Within PBE, CHfPTi (space group P4/mmm) is found to have a density of states within about 0.2 eV of the Fermi energy of 0.382 states/eV per atom and an average Fermi velocity of 5.788 10⁵ m/s.
CuRuTa2 (space group I4/mmm) was studied in r²SCAN, where its density of states within about 0.2 eV of the Fermi energy equals 0.665 states/eV per atom, its average Fermi velocity equals 4.937 10⁵ m/s, its arithmetic mean of the Voigt and Reuss shear moduli equals 58.80 GPa, its E_VRH equals 162.5 GPa, its elastic constant C11 equals 254.6 GPa and its elastic constant C12 equals 230.8 GPa.
Pt (space group Fm-3m) (+2.4% shear strain between [110] and [001]) was studied in PBE, where its density of states within about 0.2 eV of the Fermi energy equals 1.758 states/eV per atom, its average Fermi velocity equals 4.300 10⁵ m/s, its directionally averaged bare plasma frequency equals 8.858 eV and its orientationally averaged ρλ figure of merit equals 3.562 10⁻¹⁶ Ω m². Experiment gives unstrained Pt (Fm-3m) a plasma energy of 5.1 eV.
AgCu2Ru (space group P4/mmm) was studied in PBE, where its density of states within about 0.2 eV of the Fermi energy equals 0.601 states/eV per atom.
In3N2P (space group P3m1) was studied in PBEsol, where its density of states within about 0.2 eV of the Fermi energy equals 0.118 states/eV per atom, its orientationally averaged ρλ figure of merit equals 66.38 10⁻¹⁶ Ω m² and its product of resistivity and electron mean free path in the ab plane equals 53.88 10⁻¹⁶ Ω m².
Al4CuRu (space group I422) was studied in rSCAN, where its density of states within about 0.2 eV of the Fermi energy equals 0.462 states/eV per atom.
Within PBEsol, a 2D form of MoReSe4 (space group Cm) (1L) is found to have a density of states within about 0.2 eV of the Fermi energy of 0.418 states/eV per atom.
Within PBE, cubic SiV3 is found to have a density of states within about 0.2 eV of the Fermi energy of 1.515 states/eV per atom.
Within PBEsol, rocksalt HfN (+3% strain along the [001] axis, no transverse cell relaxation) is found to have a density of states within about 0.2 eV of the Fermi energy of 0.313 states/eV per atom, an average Fermi velocity of 10.53 10⁵ m/s, a directionally averaged bare plasma frequency of 9.101 eV, an ab-plane unscreened plasma frequency of 9.211 eV, a c-axis Drude plasma frequency of 8.878 eV and an orientationally averaged ρλ figure of merit of 6.656 10⁻¹⁶ Ω m². As measured, HfN (Fm-3m) has a plasma energy of 8.09 eV (film, 295 K, Drude-Lorentz fit to published optical spectra) and a plasma energy of 8.01 eV (film, 295 K, Drude-Lorentz fit to published optical spectra).
diamond cubic Sn was studied in PBE (remark: doubtful), where its density of states within about 0.2 eV of the Fermi energy equals 0.078 states/eV per atom.
Within r²SCAN, hcp Y ((11-20)-plane biaxial strain: -0.75%) is found to have a density of states within about 0.2 eV of the Fermi energy of 1.830 states/eV per atom, an average Fermi velocity of 2.857 10⁵ m/s, an E(ε) − E(0) of 0.983 meV atom⁻¹ and an average in-plane stress (tensile positive) of -0.626 GPa.
Within PBE, Ni2B (space group I4/mcm) is found to have a density of states within about 0.2 eV of the Fermi energy of 0.606 states/eV per atom.
rock-salt ZrC (space group Fm-3m) (+1.12% shear strain between [110] and [001]) was studied in LDA, where its density of states within about 0.2 eV of the Fermi energy equals 0.150 states/eV per atom, its E(ε) − E(0) equals 0.791 meV atom⁻¹ and its shearing stress (τ) equals 1.841 GPa.
Within PBE, the (111) face of L12 Fe3Ge (d_slab = 4.1 Å) is found to have a density of states within about 0.2 eV of the Fermi energy of 1.031 states/eV per atom, a spin polarization near the Fermi level of -51.82 % and a highest spin magnetic moment among all atomic sites of 2.306 μ_B.
face-centered cubic Pd (4 GPa) was studied in rSCAN, where its density of states within about 0.2 eV of the Fermi energy equals 1.973 states/eV per atom and its average Fermi velocity equals 3.059 10⁵ m/s.
alpha-Sc was studied in PBEsol, where its density of states within about 0.2 eV of the Fermi energy equals 1.909 states/eV per atom, its average Fermi velocity equals 2.481 10⁵ m/s, its arithmetic mean of the Voigt and Reuss shear moduli equals 34.39 GPa, its E_VRH equals 86.01 GPa, its elastic constant C11 equals 106.8 GPa and its elastic constant C12 equals 39.02 GPa. Experimentally, Sc (P63/mmc) has a shear modulus of 29 GPa (polycrystal, 296 K), a Young's modulus of 74.4 GPa (CRC handbook value), a C11 of 95 GPa and a C12 of 44.8 GPa (single crystal, 300 K).
Within PBE, fcc Cu (1.5 GPa) is found to have a density of states within about 0.2 eV of the Fermi energy of 0.304 states/eV per atom and an average Fermi velocity of 10.89 10⁵ m/s.
Within PBEsol, CoAl3 (space group P4/mmm) is found to have a density of states within about 0.2 eV of the Fermi energy of 0.445 states/eV per atom, an average Fermi velocity of 5.753 10⁵ m/s, an arithmetic mean of the Voigt and Reuss shear moduli of 33.70 GPa, an E_VRH of 91.94 GPa, an elastic constant C11 of 227.4 GPa and an elastic constant C12 of 72.54 GPa.
hexagonal B2Nb was studied in PBEsol, where its density of states within about 0.2 eV of the Fermi energy equals 0.334 states/eV per atom, its average Fermi velocity equals 8.278 10⁵ m/s, its arithmetic mean of the Voigt and Reuss shear moduli equals 223.3 GPa, its E_VRH equals 537.8 GPa, its elastic constant C11 equals 626.2 GPa and its elastic constant C12 equals 121.7 GPa. Experiment gives it a Young's modulus of 637 GPa (298 K).
Within PBE, LiPd (space group P-6m2) is found to have a density of states within about 0.2 eV of the Fermi energy of 0.300 states/eV per atom, an average Fermi velocity of 7.648 10⁵ m/s, a directionally averaged bare plasma frequency of 6.029 eV, an ab-plane unscreened plasma frequency of 6.964 eV, a c-axis Drude plasma frequency of 3.470 eV and an orientationally averaged ρλ figure of merit of 12.48 10⁻¹⁶ Ω m².
Ag2AuSb (space group P3m1) was studied in PBE, where its density of states within about 0.2 eV of the Fermi energy equals 0.334 states/eV per atom.
A 2D form of GePbSe2Te (bilayer, parallel stacking, Se over Pb) was studied in r2SCAN+SOC, where its density of states within about 0.2 eV of the Fermi energy equals 0.594 states/eV per atom.
Within AM05, the (100) surface of WMoSi4 (space group C2/m) (11.7 Å film) is found to have a density of states within about 0.2 eV of the Fermi energy of 0.401 states/eV per atom.
LiNi2Si (space group Fm-3m) was studied in LDA, where its density of states within about 0.2 eV of the Fermi energy equals 0.546 states/eV per atom and its average Fermi velocity equals 5.430 10⁵ m/s.